Computed values

## HfAgZn (P-62m)
DFT (PBEsol) results
lattice constant a: 7.743 Å
lattice constant c: 2.954 Å
density: 11.42 g/cm³
mean distance to the nearest neighbour: 2.774 Å
shortest distance between two atoms: 2.732 Å

## rock salt CdTe (No. 225), +1.5% biaxial strain parallel to (111)
DFT (r2SCAN) results
lattice constant a: 6.116 Å
density: 6.974 g/cm³
mean distance to the nearest neighbour: 3.058 Å
shortest distance from Cd to its first shell of neighbours: 3.058 Å
longest distance from Cd to its first shell of neighbours: 3.058 Å
strain normal to the (111) plane: -1.505 %
expt.: unstrained CdTe (cubic, F-43m): density = 5.86 g/cm³

## half-Heusler LiZnP, -3% biaxial strain parallel to (111)
DFT (r2SCAN) results
lattice constant a: 5.611 Å
density: 3.888 g/cm³
mean distance to the nearest neighbour: 2.413 Å
shortest distance from Li to its first shell of neighbours: 2.419 Å
longest distance from Li to its first shell of neighbours: 2.461 Å
strain normal to the (111) plane: 1.125 %
expt.: unstrained LiZnP (F-43m): a = 5.751 Å (powder, X-ray diffraction)

## Mn₂FeGa (No. 123)
DFT (PBEsol) results
lattice constant a: 3.816 Å
lattice constant c: 3.181 Å
density: 8.437 g/cm³
mean distance to the nearest neighbour: 2.484 Å
mean distance from Ga to its 12 nearest neighbours: 2.556 Å

## GaAl₂PSb₂ (No. 156)
DFT (r2SCAN) results
lattice constant a: 4.209 Å
lattice constant c: 10.31 Å

## B₆P (No. 166)
HSEsol results
lattice constant a: 5.950 Å
lattice constant c: 11.752 Å
expt.: a = 5.992, c = 11.861 Å (rhombohedral, ceramic, hexagonal setting, powder X-ray diffraction)

## Ga₂NP (No. 160), +1.5% biaxial strain parallel to (0001)
DFT (r2SCAN) results
lattice constant a: 3.577 Å
lattice constant c: 34.53 Å
density: 4.802 g/cm³
mean distance to the nearest neighbour: 2.089 Å
shortest distance from P to its first shell of neighbours: 2.262 Å
longest distance from P to its first shell of neighbours: 2.343 Å

## stannite Cu₂CdSnS₄ (No. 121), Sn-site Ti, sublattice concentration 1/4
hybrid DFT (HSE06) results
lattice constant a: 5.601 Å
lattice constant c: 10.84 Å
mean distance from the doped site to its 4 nearest neighbours: 2.285 Å
change in volume per atom: -1.300 %